According to rVV10, Se₅S₃ [No. 1] (under 2 GPa) has a lowest zone-centre optic mode frequency (negative when imaginary) of 30.77 cm^-1.
According to r2SCAN+rVV10, C₁₀H₂₂Cl₆Ga₂Se₂ [No. 2] has a K0 of 11 GPa.
According to DFT-r2SCAN, Cu3Ag [C2/m] has a plasma energy ħω_p of 7.81 eV, a r.m.s. Fermi speed of 10.3 ×10⁵ m/s, a product of resistivity and mean free path of 8.64 ×10⁻¹⁶ Ω m², a lowest free-carrier plasma energy of 7.56 eV, a plasma frequency along the direction where it is highest of 8.11 eV and a ρ × λ (best axis) of 8.27 ×10⁻¹⁶ Ω m².
According to r2SCAN+rVV10 with HSE06 band edges, a bilayer with BiOCl on top of PtSSe (remark: this method failed a lab check: barrier for holes) has a valence band offset (PtSSe relative to BiOCl) of 2.18 eV.
At the DFT-HSE06 level, double perovskite La₂MnTiO₆ shows a calculated lowest direct bandgap of 3.26 eV.
According to DFT-r2SCAN, Y₂FeSn₆ [No. 65] has a C44 of 39.4 GPa, a C55 of 50.4 GPa and a C66 of 44.6 GPa.
At the r2SCAN+rVV10 level, the P2₁/c Ba₃P₁₄(010)/P4̄m2 Ga₂AsP(100) [zincblende (110)] interface shows a work of separation of 0.740 J/m², a minimum interfacial distance of 2.19 Å and a potential step due to the interface dipole of -0.0822 eV.
At the r2SCAN+rVV10 with HSE06 band edges level, F4̄3m GaP(110) covered by Fddd Sc₂S₃(001) shows a valence band offset (Sc₂S₃ relative to GaP) of -1.19 eV and a conduction band offset (Sc₂S₃ relative to GaP) of -1.47 eV.
According to r2SCAN+rVV10 shifted to the HSE06 gap, C18H22Br4Hg2S2 [P-1] has a direct optical absorption onset E_onset at 1 μm⁻¹ of 3.93 eV, a calculated absorption onset relative to the band gap of 0.02 eV, a direct optical absorption onset E_onset at 10 μm⁻¹ of 4.21 eV, an α_dir(589 nm) of 0.00 per μm and an ideal solar cell efficiency η (thickness L = 0.5 μm, direct absorption) of 0.1 %.
According to DFT-r2SCAN, Cu₂InSe₂S [No. 9] has a ΔEf of -0.48 eV atom⁻¹.
At the DFT-r2SCAN level, SnGeSe4 [P2221] (4 + 4 superlattice) shows a density of 4.635 g/cm3, a mean NN distance of 2.444 Å, a lattice parameter along the a axis of 6.005 Å, a b of 20.11 Å, a cell length c of 6.018 Å and a mean bond length at the Ge site for 4-fold coordination of 2.373 Å.
At the r2SCAN+rVV10 level, the C2/m In₂Ge₂O₇(010)/Fm3̄m Xe(111) interface shows a work of separation of 0.237 J/m², a minimum interfacial distance of 3.23 Å and a potential step due to the interface dipole of 0.543 eV.
According to r2SCAN+rVV10, Ti₃Ge [No. 82] has a density of 5.41 g/cm3, an E_compound − E_competing phases of 18 meV per atom, a cohesive energy per atom of 5.20 eV atom⁻¹ and a DOS at EF of 0.87 per eV per atom.
At the DFT-r2SCAN level, HfTiB₃ [No. 63] (remark: metallic, and in good metals electrons carry most of the heat) shows a B/G ratio of 1.03, a longitudinal speed of sound of 8.04 km s⁻¹, a shear sound velocity of 5.23 km s⁻¹, a mean sound speed of 5.73 km s⁻¹, a Debye temperature of 787 K and a κL,min of 2.2 W/m-K.
At the DFT-HSE06 level, the (101) surface of TaMoN [P4/nmm] (5.7 Å film) shows a work function of 4.57 eV.
According to DFT-r2SCAN, SrCuVSe₃ [No. 11] has a Cu 3d electron count per atom (filled states) of 9.7, a barycentre of the filled part of the Cu 3d band referenced to the Fermi energy of -2.61 eV, a V 3d electron count per atom (filled states) of 3.7, a barycentre of the filled part of the V 3d band referenced to the Fermi energy of -1.67 eV, a Se 4p electron count per atom (filled states) of 5.0 and a barycentre of the filled part of the Se 4p band referenced to the Fermi energy of -3.25 eV.
According to DFT-PBEsol, RhPd₂Cu₅ [No. 139] has a ΔEf of -0.01 eV atom⁻¹.
At the DFT-r2SCAN level, LaPtAl [No. 57] shows an average QTAIM charge of La of 1.39 e, an average QTAIM charge of Pt of -2.72 e and an average QTAIM charge of Al of 1.34 e.
According to r2SCAN + SOC, AgPt₂S₄ [No. 10] (remark: The undoped crystal's own electrons and holes change the coefficient by 10 μV/K or more up to 10¹⁸ per cm³ at 600 K and up to 10¹⁹ at 900 K, and the second set's often at heavier doping and lower temperature too. Those values, of which some even have their sign reversed, hang on the gap, and on giving electrons and holes the same relaxation time. r2SCAN usually makes a gap too narrow. HSE06 gives these bands a gap of 1.12 eV) has a relaxation-time-normalized electrical conductivity of the undoped crystal at 300 K of 0.00017 ×10¹⁸ per Ω m s, a relaxation-time-normalized electrical conductivity of the undoped crystal at 600 K of 0.051 ×10¹⁸ per Ω m s and a relaxation-time-normalized electrical conductivity of the undoped crystal at 900 K of 0.45 ×10¹⁸ per Ω m s.
At the DFT-r2SCAN level, AgZn₂InS₄ [No. 121] shows a 298 K rms displacement ⟨u_c²⟩^(1/2) of sulfur atoms of 0.104 Å and a root mean square atomic displacement (S, ⊥ c, 298 K) of 0.104 Å.
At the Boltzmann equation in r2SCAN level, KNbMo₂Si₆N₁₂ [No. 189] (temperature: 300) shows a mean relative phonon linewidth at 300 K (r2SCAN) of 0.2 % and a relative coherence contribution to the lattice thermal conductivity at 300 K (BTE, r2SCAN) of 2.13 %.
At the DFT-r2SCAN level, alpha-tin ((001) plane strained biaxially by +1.2%) shows a cell volume per atom of 35.9 Å³ per atom. Experiment gives unstrained Sn (Fd-3m) a volume of 34.19 Å³/atom (diffraction).
At the HSE06 + SOC level, conduction electrons in BaHgSn [No. 194] shows a peak τ-scaled power factor σS²/τ at 300 K of 12 ×10¹⁰ W/(m K² s), a peak τ-scaled power factor σS²/τ at 600 K of 38 ×10¹⁰ W/(m K² s) and a peak τ-scaled power factor σS²/τ at 900 K of 64 ×10¹⁰ W/(m K² s).
At the DFT-PBEsol level, FePtNi₅ [No. 160] shows a ΔEf of 0.04 eV atom⁻¹.